tetragonal LuAg2 (No. 139) was studied in vdW-DF-cx, where its E_form equals -0.34 eV per atom.
Within evGW@r²SCAN, orthorhombic SrSnO3 (Pnma) is found to have a calculated largest energy gap near the Fermi level of 4.385 eV and a calculated energy separation between the highest filled and lowest empty states of 4.385 eV. Experimentally, SrSnO3 (Pnma) has a band gap of 3.9 eV (powder, 295 K, UV-Vis-NIR reflectance).
orthorhombic RhSbO4 (No. 74) was studied in r²SCAN, where its calculated smallest direct band-gap energy E_g,dir equals 1.98 eV and its calculated energy gap including spin-orbit interaction equals 1.85 eV.
Within r²SCAN+rVV10, amorphous Sb19Ge7Te44S30 (remark: a learned potential made the glass) is found to have a ρ of 4.880 g/cm³, an elastic modulus of 20.212 GPa, an average number of nearest neighbors per atom of 2.433, an average bond distance of 2.614 angstrom and an energy of formation of -0.073 eV per atom.